With r²SCAN, we obtain for La4ZnGe3 (Pmm2) a volume of 27 Å³/atom.
With r²SCAN, we obtain for BaIn2As2O7 (R32) a volume of 20 Å³/atom.
Calculations on C12H12Cl4AuN2 (P-1) with r²SCAN+D3(BJ) yield a volume of 12 Å³/atom.
Calculations on V2SiO4 (Imma) with r²SCAN yield a volume of 10 Å³/atom.
Calculations on VPtGe (P2_1/m) ((100)-plane biaxial strain: +4.5%) with PET-OMat-S (machine-learned potential) yield a volume of 15 Å³/atom.
Calculations on VSnO4 (Cmmm) with GGA-PBEsol yield a volume of 11 Å³/atom.
Calculations on Nb2V3Ga (P6_3/mmc) with r²SCAN yield a volume of 15 Å³/atom.
Calculations on NbSeF9 (R3) with r²SCAN+rVV10 yield a volume of 15 Å³/atom. In the lab, it shows a volume of 16.45 Å³/atom (diffraction).
With MACE-MPA-0 (machine-learned potential), we obtain for NiAs-type aluminum arsenide (P6_3/mmc) (uniaxial strain ∥ [0001]: +2%) a volume of 19 Å³/atom. Experimentally, unstrained AlAs (F-43m) has a volume of 22.67 Å³/atom (diffraction).
Calculations on In3PAsSb (Cm) with r²SCANh yield a volume of 29 Å³/atom.
Calculations on rock-salt ZrC (Fm-3m) with r²SCAN yield a volume of 13 Å³/atom. Experimentally, ZrC (Fm-3m) has a volume of 12.98 Å³/atom (298 K, diffraction).
Calculations on nickel tantalate (P-42_1m) with r²SCAN yield a volume of 11 Å³/atom. Measurements on NiTa2O6 (P42/mnm) find a volume of 11.33 Å³/atom (diffraction).
With PET-OMAD-S (machine-learned potential), we obtain for lithium aluminum selenide (I-42d) (uniaxial strain ∥ [100]: -2.4%) a volume of 23 Å³/atom.
With r²SCAN+rVV10, we obtain for BaAlSbS4 (P2_1/m) a volume of 27 Å³/atom.
Calculations on SrZrSi (P4/nmm) with r²SCAN yield a volume of 27 Å³/atom.
With r²SCAN+rVV10, we obtain for CsCuPo (C2/m) a volume of 36 Å³/atom.
With r²SCAN, we obtain for Sr5Ca4Mg (P4/mmm) a volume of 47 Å³/atom.
With GGA-PBEsol, we obtain for BaLaTiNbO6 (Fdd2) a volume of 13 Å³/atom.
Calculations on Zr3Pt4Sb2As2 (I-42m) with r²SCAN yield a volume of 22 Å³/atom.
Calculations on FrCuF5 (Immm) with r²SCAN yield a volume of 17 Å³/atom.
Calculations on tetragonal spinel zinc germanate with HSE yield a volume of 10 Å³/atom. In the lab, Zn2GeO4 (R-3) shows a volume of 13.41 Å³/atom (diffraction).
With MACE-MPA-0 (machine-learned potential), we obtain for MnCdSe2 (P-6m2) (4 + 4 superlattice) (remark: not the ground state) a volume of 22 Å³/atom.
With r²SCAN+D4, we obtain for KAgO2 (C2/c) a volume of 19 Å³/atom.
Calculations on Cu3InO6 (Cmmm) with MACE-MPA-0 (machine-learned potential) yield a volume of 11 Å³/atom.
With r²SCAN+U+rVV10, we obtain for NiTcBr6 (P-31m) a volume of 28 Å³/atom.
Calculations on Fe5Si (P-3m1) with r²SCAN yield a volume of 11 Å³/atom.
With r²SCAN+SOC, we obtain for Zr3BN (R-3) a volume of 16 Å³/atom.
With r²SCAN, we obtain for Fe2Ni3Pt2 (C2/m) a volume of 12 Å³/atom.
With GGA-PBEsol, we obtain for Ta4CuNi2 (Cmmm) a volume of 15 Å³/atom.
Calculations on PrSbTe (P4/nmm) with r²SCAN+rVV10 yield a volume of 30 Å³/atom.
Calculations on Ag5Mn4Ga5CrTe15 (Cm) with HSE yield a volume of 31 Å³/atom.
With r²SCAN, we obtain for K2TlVSe4 (I-42m) (uniaxial strain ∥ [001]: -1%) a volume of 30 Å³/atom.